{"compound": "Ti3W", "space_group": "P2_1/m", "method": "r2SCAN", "plasma frequency [eV]": 3.90, "rms Fermi velocity [×10⁵ m/s]": 2.61, "resistivity times mean free path [×10⁻¹⁶ Ω m²]": 9.13, "lowest plasma frequency [eV]": 2.93, "highest plasma frequency [eV]": 5.03, "resistivity times mean free path along best axis [×10⁻¹⁶ Ω m²]": 5.50}
{"compound": "RaCaOsO6", "space_group": "P312", "method": "r2SCAN", "energy above hull [meV/atom]": 20, "cohesive energy [eV/atom]": 5.22, "density [g/cm³]": 5.94, "formation energy with spin-orbit coupling [eV/atom]": -2.026}
{"compound": "Ca3Y5S8", "space_group": "R-3m", "method": "r2SCAN", "mean Bader charge (Ca) [e]": 1.43, "mean Bader charge (Y) [e]": 1.78, "mean Bader charge (S) [e]": -1.65}
{"compound": "CdNi2F6", "space_group": "P4_2/mnm", "method": "HSE06", "sizes of the largest moments within atomic spheres (Ni) [μB]": 1.76}
{"compound": "P63/mmc Mg(0001) on P6/mmm NbB2(10-11)", "method": "r2SCAN+rVV10", "work of separation [J/m²]": 2.00, "shortest distance across [Å]": 2.33, "contact potential [eV]": -0.542}
{"compound": "alpha-quartz silica", "space_group": "P3_221", "system": "Al incorporated on the Si sublattice complexed with N incorporated on the O sublattice", "method": "HSE06", "remark": "the host may rearrange around Al_Si–N_O(+2)", "transition level above valence band (+2/+1) [eV]": 0.65, "transition level below conduction band (+2/+1) [eV]": 7.14}
{"compound": "TiSn2O4", "space_group": "P4_2/mbc", "system": "119Sn Mössbauer resonance", "method": "r2SCAN", "isomer shift against CaSnO3 or SnO2 (Sn) [mm/s]": 2.99, "quadrupole splitting (Sn) [mm/s]": 1.98, "field gradient Vzz (Sn) [×10²¹ V/m²]": -23.3, "field gradient's asymmetry (Sn)": 0.37}
{"compound": "KBaVF6", "space_group": "P3m1", "method": "r2SCAN+U", "electrons per atom (filled shells, F 2p)": 5.7, "band centre from the valence band top (filled shells, F 2p) [eV]": -4.56}
{"compound": "SrBi2O4", "space_group": "I41", "method": "r2SCAN", "hole mass (in the ab plane) [m_e]": 1.9, "hole mass (along c) [m_e]": 12}
{"compound": "ordered Hf0.5Zr0.5P", "space_group": "P6_3mc", "method": "r2SCAN", "states at Fermi level with spin-orbit coupling [per eV per atom]": 0.29, "cohesive energy with spin-orbit coupling [eV/atom]": 6.09}
{"compound": "YMgAlS4", "space_group": "Imma", "method": "r2SCAN", "nearest neighbours (Al–S) [Å]": 2.29, "nearest neighbours (Mg–S) [Å]": 2.63, "nearest neighbours (Y–S) [Å]": 2.70}
{"compound": "RbKRu2S4", "space_group": "C2", "method": "HSE06", "calculated least direct gap [eV]": 1.05}
{"compound": "Fe3Ir", "space_group": "P63/mmc", "method": "WC", "density of states within about 0.2 eV of the Fermi level [states/eV per atom]": 1.208}
{"compound": "K2O2", "space_group": "Cmce", "measured": "volume = 19.10 Å³/atom (diffraction)", "method": "BLYP", "volume [Å³ per atom]": 20.4}
{"compound": "PtCoCu2Al4", "space_group": "I4/mmm", "method": "PET-OMat-S (machine-learned potential)", "volume [Å³ per atom]": 13.3}
{"compound": "monoclinic BiO2(100)/tetragonal BaO2(001) junction", "method": "r2SCAN+rVV10", "work of separation [J/m²]": 0.352, "shortest distance across [Å]": 2.73, "interface dipole [eV]": -0.630}
{"compound": "Ba2CuAgGe6", "space_group": "Amm2", "method": "PBEsol", "lowest optical phonon at the zone centre (negative if imaginary) [cm⁻¹]": 74.29}
{"compound": "chalcopyrite CuBS2", "method": "r2SCAN", "compliances at 0 K (S11 + S12) [1/TPa]": 5.69, "compliances at 0 K (S13) [1/TPa]": -2.93, "compliances at 0 K (S33) [1/TPa]": 8.71}
{"compound": "MgZn5CdSe7", "space_group": "Cm", "method": "LMBJ", "calculated smallest direct gap [eV]": 2.686}
{"compound": "VZn3/AlGaN2(0001)", "method": "r2SCAN", "interface energy [J/m²]": 1.06}
{"compound": "TiNi2Pd3", "space_group": "Cmmm", "method": "r2SCAN", "shear modulus [GPa]": 79.7, "Young's modulus [GPa]": 210, "Poisson ratio": 0.31, "density [g/cm³]": 9.97, "hydrostatic bulk modulus [GPa]": 189, "universal anisotropy index": 0.61}
{"compound": "BaIn(AsO4)2", "space_group": "C2/m", "method": "r2SCAN", "electrons per atom (filled shells, Ba 5p)": 5.9, "band centre from the Fermi level (filled shells, Ba 5p) [eV]": -9.84, "electrons per atom (filled shells, In 5s)": 0.5, "band centre from the Fermi level (filled shells, In 5s) [eV]": -5.40, "electrons per atom (filled shells, In 5p)": 0.7, "band centre from the Fermi level (filled shells, In 5p) [eV]": -3.76}
{"compound": "C16H12CdN2O8", "space_group": "P2/c", "method": "r2SCAN+rVV10", "elastic constant (C46) [GPa]": 4.8}
{"compound": "Th2Au3Al4Si2", "space_group": "Cmmm", "method": "r2SCAN", "volume [Å³ per atom]": 19.7}